First-principles data

BaBiCu2Sb (space group P4/nmm) was studied in r²SCAN+rVV10, where its zz component of the Ba electric-field-gradient tensor in its principal axis system equals 3.32 ×10²¹ V/m², its EFG asymmetry parameter η at the Ba site equals 0.00, its modulus of the barium nuclear quadrupole coupling e²Qq/h equals 18.9 MHz, its highest nuclear quadrupole resonance frequency of barium equals 9.47 MHz, its zz component of the Bi electric-field-gradient tensor in its principal axis system equals -65.4 ×10²¹ V/m² and its EFG asymmetry parameter η at the Bi site equals 0.00.
Cd3PbSe4 (space group R3m) was studied in GGA-PBEsol, where its electron effective mass m* equals 0.20 m_e.
The (310) surface of Bi2(SO4)(TeO3)2 (space group C2/c) (ending in Bi over BiO, from the bulk band edges) was studied in r²SCAN, where its surface ionization potential (IP) equals 6.38 eV.
BiPd3 (space group I4/mmm) was studied in r²SCAN, where its ε′(633 nm) equals -3.9 and its imaginary part of the dielectric constant at a wavelength of 633 nm equals 23.
Within r²SCAN, Sc3Te4 (space group Cmmm) is found to have an a of 8.368 Å, a unit-cell edge length b of 11.56 Å and a lattice parameter c of 4.132 Å.
Within r²SCAN+rVV10, AlMo4Ti5 (space group P4/mmm) is found to have an average volume per atom of 15.8 Å3/atom.
GaHo4S9Sb (space group Aea2) was studied in HSE, where its average volume per atom equals 21.7 Å3/atom. In experiments on GaHo4S9Sb (Aea2), the volume is 21.48 Å³/atom (293 K, diffraction).
Ca3Cu2In9 (space group Immm) was studied in r²SCAN, where its Ca 3d partial density of states at the Fermi level per eV per Ca atom equals 0.33, its Cu 3d partial density of states at the Fermi level per eV per Cu atom equals 0.071, its In 5s partial density of states at the Fermi level per eV per In atom equals 0.064 and its In 5p partial density of states at the Fermi level per eV per In atom equals 0.24.
Cr2Co3Zn (space group P4/mmm) was studied in r²SCAN, where its on-site magnetic moment m_Cr equals 1.34 Bohr magnetons and its on-site magnetic moment m_Zn equals -0.05 Bohr magnetons.
The (11-20) surface of BaH12IrReY2 (space group R3m) was studied in r²SCAN, where its surface energy equals 0.52 J m-2.
Within r²SCAN, In5Pd6Sn (space group Cmmm) is found to have a L* (CIELAB colour) of 79, an a* coordinate in CIELAB color space of 1, a CIELAB b* of 7 and a CIELAB chroma C* of 7.
Within TPSS, AgBaPdSb2 (space group P4/nmm) is found to have a density of electronic states g(E) within roughly 0.4 eV on either side of the Fermi level of 0.359 states/eV per atom.
Within r²SCAN, BiC2Cs2O6 (space group C2/m) is found to have a net spin moment of 0.00 μB/atom.
Within r²SCAN+rVV10, Br6GaTa (space group C2/m) is found to have a Bader volume averaged over Ga sites of 20.8 Å³, a Bader volume averaged over Ta sites of 12.3 Å³ and a Bader volume averaged over Br sites of 35.8 Å³.
tin sesquiselenide (Sn2Se3) (space group P-3m1) was studied in r²SCAN, where its compression modulus equals 28 GPa.
Fe9TaW2 (space group R-3m) was studied in r²SCAN, where its size of the spin moment per tantalum atom with spin-orbit interaction included equals 0.49 Bohr magnetons, its size of the spin moment per iron atom with spin-orbit interaction included equals 2.51 Bohr magnetons and its net spin moment μS from a spin-orbit calculation equals 20.63 μB per formula unit.
AuAlS2 (space group Pccm) was studied in r²SCAN+D3(BJ), where its E_f equals -0.85 eV per atom.
Within r²SCAN shifted to the HSE06 gap, Ca6F2IN3 (space group P-3m1) is found to have a no(589 nm) of 2.23 and a n (E ∥ c, λ = 589 nm) of 2.26.
Cu3Hf4O12Sr (space group Im-3) was studied in r²SCAN, where its shear modulus equals 104 GPa, its Young modulus equals 267 GPa, its Poisson's ratio (μ) equals 0.29, its calculated density equals 8.42 g cm⁻³, its bulk modulus B equals 209 GPa and its universal anisotropy index (5G_V/GR + KV/KR − 6) equals 0.18.
Within HSE, O24P6Sn2Ti3V (space group R3) is found to have a computed bandgap energy of 1.63 eV.
Ca on Ga's site next to S on N's site in wurtzite GaN (space group P63mc) was studied in r²SCAN, where its E_rel (lowest found at r = 3.23 Å, q = 0, zero at the nearest pair) equals -0.35 eV, its E_rel (lowest found at r = 3.73 Å, q = 0, zero at the nearest pair) equals -0.02 eV, its E_rel (lowest found at r = 3.74 Å, q = 0, zero at the nearest pair) equals 0.06 eV and its E_rel (lowest found at r = 4.54 Å, q = 0, zero at the nearest pair) equals 0.19 eV.
Ga2La2Rh3 (space group Cmcm) was studied in r²SCAN, where its Fermi-level density of states equals 0.47 per eV per atom.
Within r²SCAN+rVV10, rhodium bromide (RhBr3) (space group C2/m) is found to have an electron effective mass m* of 1.40 m_e.
Within HSE, Al4PdRu3 (space group Pmmm) is found to have a computed bandgap energy of 0.00 eV.
Within r²SCAN, N12OP6Zn4 (space group I-43m) (T = 600 K) is found to have an isochoric volumetric heat capacity of 3.09 MJ/(m³ K) and a size of cubic forces relative to harmonic forces in per cent for classical thermal motion of 15.
Interstitial Cu in anatase TiO2 (space group I41/amd) was studied in r²SCAN with HSE06 band edges (remark: further charges may be stable), where its ZPL energy for electron capture by the +3 charge state equals 2.14 eV, its Franck–Condon shift for electron capture at charge +3 equals 0.88 eV and its emission FWHM at 300 K for electron capture in charge state +3 equals 0.63 eV.
C4H4ClN3 (space group P2_1/c) was studied in r²SCAN+rVV10, where its average volume per atom equals 10.3 Å3/atom. When it is measured, the volume is 11.14 Å³/atom (125 K, diffraction).
ordered Co3Al2.5Ga1.5 (space group Pm) was studied in r²SCAN, where its E_f equals -0.33 eV per atom.
Within r²SCAN, CrLiO4Rb (space group P31c) is found to have a Bader volume averaged over Rb sites of 26.0 Å³, a Bader volume averaged over Li sites of 3.1 Å³, a Bader volume averaged over Cr sites of 7.2 Å³ and a Bader volume averaged over O sites of 18.3 Å³.
Within r²SCAN+rVV10, zincalstibite (AlH12O12SbZn2) is found to have a computed bandgap energy of 3.40 eV.
ordered Ba0.5Ca0.5PtZn (space group P-3m1) was studied in r²SCAN, where its elastic tensor component C11 equals 120 GPa, its elastic tensor component C12 equals 72.3 GPa, its elastic tensor component C13 equals 48.7 GPa, its elastic tensor component C33 equals 60.8 GPa, its elastic tensor component C44 equals 27.4 GPa and its elastic tensor component C14 equals 0.7 GPa.
Li3LuAs2 (space group C2/m) was studied in PET-MAD-S 1.6+D3(BJ) (machine-learned potential), where its average volume per atom equals 16.2 Å3/atom.